First-principles data

1. Th7Ni3 (P63mc): r²SCAN average Bader charge of Th 0.68 e, average Bader charge of Ni -1.59 e
2. monoclinic Ba2PbIrO6 (C2/m): r²SCAN principal EFG component Vzz at the Ba site 6.17 ×10²¹ V/m², asymmetry parameter of the electric field gradient at Ba 0.92, Ba quadrupolar coupling constant CQ (absolute value) 35.2 MHz, highest ν_NQR(Ba) 19.9 MHz, asymmetry parameter of the electric field gradient at Pb 0.88
3. monoclinic GaAl2In2BAs6 (Cm): PET-OMat-S+D3(BJ) (machine-learned potential) bulk modulus B 69 GPa
4. hexagonal UHCl2 (P6_3/mmc): r²SCAN+rVV10 magnetic moment 0.00 μ_B/atom
5. monoclinic Ga4SnS7 (Pc): r²SCAN highest linear electro-optical (Pockels) coefficient 11.8 pm/V, (n³r)_max 163 pm/V, maximum electro-optic figure of merit n³r/ε (ε along the field) 7.98 pm/V
6. rhombohedral In3AlN4 (R3m): r²SCAN lowest ω_opt(Γ) (< 0 if imaginary) 64.74 cm^-1, average lattice thermal conductivity at 300 K 49.37 W/(m·K), κ_lat ⊥ c at 300 K 55.61 W/(m·K), directionally averaged lattice thermal conductivity at 300 K without isotope scattering 49.72 W/(m·K)
7. monoclinic AgCa2Br5 (C2/c): PBEsol elastic-constant Debye temperature TD 154.7 K
8. rhombohedral LiTb2FeO6 (R-3): r²SCAN+U shifted to the HSE06 gap n∞ 2.50, electronic part of the relative permittivity (εel) 6.23, index of refraction at 589 nm 2.76, long-wavelength Δn 0.019, optical anisotropy Δn (589 nm) 0.028, energy at which direct absorption first reaches 1 per micrometre 2.73 eV
9. orthorhombic disodium acetylide (NaC) (Immm): LDA volume per atom 16.4 Å³ per atom; vs lab value: volume = 18.05 Å³/atom (diffraction)
10. Y4Sn2Sb (I-42d): r²SCAN mean combined spin moment of each Y atom and the polarization it induces 0.25 μ_B
11. hexagonal Rb2Si4O9 (P6_3/m): r²SCAN electronic part of the relative permittivity (εel) 2.69, lowest zone-center optical phonon frequency 83 cm^-1, highest Γ-point phonon frequency including LO–TO splitting 1207 cm^-1
12. BaZn3Sn4O12 (Im-3), Al on Zn's site: HSE06 transition level ε(0/1+) measured from the VBM 2.95 eV, transition level ε(0/1+) measured down from the CBM 0.00 eV